Simulation summary

| crystal | symmetry | system | experiment | method | result |
|---|---|---|---|---|---|
| CrOCl | Pmmn | on the r2SCAN+U+rVV10 structure | band gap = 3.2 eV | G0W0@r2SCAN+U | computed direct gap E$_{g}$^dir 3.56 eV |
| trigonal BaCdGa$_{4}$O$_{8}$ | P$\bar{3}$1m, No. 162 | - | - | r2SCANh | computed direct gap E$_{g}$^dir 3.68 eV; computed E$_{g}$ (with SOC) 3.62 eV; ρ$_{calc}$ 5.85 g/cm³; E$_{hull}$ (compound itself excluded from the hull) 20 meV per atom |
| orthorhombic Sr$_{2}$VMoO$_{6}$ | Fmm2, No. 42 | - | - | DFT-HSE06 | computed direct gap E$_{g}$^dir 1.34 eV |
| orthorhombic Na$_{2}$PHS$_{4}$ | Pmn2$_{1}$, No. 31 | - | - | DFT-HSE06 | computed direct gap E$_{g}$^dir 3.74 eV; computed E$_{g}$ (with SOC) 3.30 eV |
| Cs3KOs2O8 | P-3m1 | - | - | DFT-r2SCAN | computed direct gap E$_{g}$^dir 1.33 eV; computed E$_{g}$ (with SOC) 1.16 eV |
| monoclinic RbKGeS$_{3}$ | C2/m, No. 12 | - | - | DFT-HSE06 | computed direct gap E$_{g}$^dir 3.38 eV; computed E$_{g}$ (with SOC) 3.30 eV |
| NbO(AsO4) | Pna21 | - | - | DFT-HSE06 | computed direct gap E$_{g}$^dir 4.43 eV; computed E$_{g}$ (with SOC) 4.38 eV |
| orthorhombic thallium lead iodide | Cmcm, No. 63 | - | band gap = 2.3 eV, band gap = 2.25 eV (single crystal) | DFT-HSE06 | computed direct gap E$_{g}$^dir 2.79 eV; computed E$_{g}$ (with SOC) 1.97 eV; computed direct band gap with SOC 1.97 eV |
| C12H24Br2FeN24O6 | P-1 | - | - | DFT-HSE06 | computed direct gap E$_{g}$^dir 1.91 eV; computed E$_{g}$ (with SOC) 1.90 eV |
| orthorhombic Lu$_{3}$TaO$_{7}$ | C222$_{1}$, No. 20 | - | - | DFT-HSE06 | computed direct gap E$_{g}$^dir 5.20 eV |
| Rb2KCdBr5 | I4/mcm | - | - | DFT-HSE06 | computed direct gap E$_{g}$^dir 4.16 eV; computed E$_{g}$ (with SOC) 4.00 eV |
| monoclinic Na$_{2}$MnGa$_{2}$O$_{6}$ | C2/m, No. 12 | - | - | DFT-HSE06 | computed direct gap E$_{g}$^dir 4.37 eV |